According to DD-RSH-CAM, ScGaWO6 (space group P-31c) has a calculated band gap of 4.70 eV.
According to r²SCAN+rVV10, WTiTe4 (space group Cm) has a calculated band gap of 0.00 eV.
According to SCAN, BaBi2O6 (space group P-31m) has a calculated band gap of 1.81 eV. In the lab, BaBi2O6 (P-31m) shows an optical gap of 2.6 eV (diffuse reflectance).
According to DFT-r2SCAN, HfWZr2Si4 (space group Pmm2) has a calculated band gap of 0.00 eV.
At the DFT-r2SCAN level, monoclinic Cu3In3O8 (space group C2/m, monoclinic) shows a calculated band gap of 0.00 eV.
According to DFT-HSE06, zircon-type terbium chromate(V) (remark: 4f levels left out) has a calculated band gap of 2.02 eV.
According to DD-RSH-CAM, monoclinic Rb2ZnCdOSe2 (space group Cm, monoclinic) has a calculated band gap of 3.58 eV.
At the DFT-r2SCAN level, trigonal HfZrVN3 (space group P3m1, trigonal) (remark: not the ground state; doubtful) shows a calculated band gap of 0.00 eV.
At the DFT-r2SCAN level, monoclinic La2BiV3O12 (space group C2/c, monoclinic) shows a calculated band gap of 3.01 eV.
According to DFT-HSE06, orthorhombic MgNi2H3 (space group Cmce, orthorhombic) has a calculated band gap of 0.00 eV.
At the DFT-HSE06 level, monoclinic Cs2CdSnTeSe3 (space group P2_1, monoclinic) shows a calculated band gap of 2.56 eV.
According to DFT-HSE06, orthorhombic PZT 60/40 (space group Cmm2, orthorhombic) has a calculated band gap of 3.37 eV.
According to r²SCAN+U, orthorhombic Ca2MnO3 (space group Immm, orthorhombic) has a calculated band gap of 3.40 eV.
At the DFT-HSE06 level, Fr3Ag2F6 (space group I4/mmm) shows a calculated band gap of 0.00 eV.
According to r²SCAN+rVV10, rhombohedral Ga3Al2P3As2 (space group R3m, rhombohedral) has a calculated band gap of 1.53 eV.
At the DFT-HSE06 level, monoclinic Na3LiPb2O6 (space group C2/m, monoclinic) shows a calculated band gap of 2.73 eV.
According to DFT-HSE06, rhombohedral silicon carbide (space group R-3, rhombohedral) has a calculated band gap of 3.94 eV. In experiments on SiC (4H, P63mc), the band gap is 3.27 eV.
According to DFT-HSE06, monoclinic LaScGeO5 (space group C2/c, monoclinic) has a calculated band gap of 5.68 eV.
According to DFT-HSE06, trigonal TiMoCN (space group P31m, trigonal) (on the lattice of HfMoCN) has a calculated band gap of 0.00 eV.
At the DFT-HSE06 level, KMnCl3 (space group P4/mbm) shows a calculated band gap of 5.48 eV.
According to r²SCAN+rVV10, double perovskite Ba2MgWO6 (space group Fm-3m) has a calculated band gap of 3.27 eV.
At the DFT-r2SCAN level, monoclinic Mg3Os2P2 (space group C2/m, monoclinic) shows a calculated band gap of 0.00 eV.
At the LC-ωPBE level, rhombohedral AgBiP2Se6 (space group R-3, rhombohedral) (on the r2SCAN+rVV10 structure) shows a calculated band gap of 6.26 eV. Experiment gives AgBiP2Se6 (R-3) a band gap of 1.6 eV (an indirect gap, at 20 K, by optical transmission, on a thin flake).
At the DFT-r2SCAN level, MoInF6 (space group Fm-3m) shows a calculated band gap of 1.62 eV.